{"compound": "SrZn2As2", "space_group": "No. 164", "method": "PBEsol", "remark": "without LO-TO splitting", "highest optical phonon frequency at Γ [cm^-1]": 197}
{"compound": "LaICl2", "space_group": "No. 63", "method": "r2SCAN", "D_calc [g/cm³]": 4.72, "energy relative to competing phases [meV/atom]": 23, "cohesion energy [eV atom⁻¹]": 4.38}
{"compound": "RbCuBr3", "space_group": "No. 221", "method": "r²SCAN+rVV10", "G-modulus [GPa]": 18, "Young's modulus E [GPa]": 48}
{"compound": "wurtzite ZnO", "space_group": "P63mc", "system": "+1% biaxial strain in the (0001) plane", "method": "PBEsol", "longitudinal sound velocity v_l (polycrystalline) [km s⁻¹]": 5.850, "aggregate shear-wave velocity V_S [km s⁻¹]": 2.662, "Θ_D (elastic) [K]": 391.3, "experiment": "unstrained ZnO (P63mc): longitudinal speed of sound 6.4 km/s (300 K), transverse speed of sound 2.84 km/s (Voigt-Reuss-Hill average of measured elastic constants); unstrained ZnO (wurtzite, P63mc): Debye temperature 416 K (calorimetric, low-temperature limit)"}
{"compound": "HfSiO4", "space_group": "I41/amd", "method": "PET-OMAD-S (machine-learned potential)", "G_H [GPa]": 107.6, "Young's modulus E in the Hill approximation [GPa]": 278.0, "elastic stiffness constant C11 [GPa]": 418.2, "elastic stiffness constant C12 [GPa]": 63.46, "elastic stiffness constant C13 [GPa]": 147.3, "elastic stiffness constant C33 [GPa]": 471.9, "experiment": "Young's modulus 297 GPa (powder, nanoindentation)"}
{"compound": "InGaAlN3", "space_group": "No. 156", "method": "PBE", "average electron effective mass [m_e]": 0.12}
{"compound": "Fe7O10", "space_group": "No. 12", "method": "r²SCAN+U", "heat of formation [eV atom⁻¹]": -1.62}
{"compound": "ThO", "space_group": "Fm-3m", "system": "(311) surface", "method": "r²SCAN+rVV10", "work function φ [eV]": 2.87}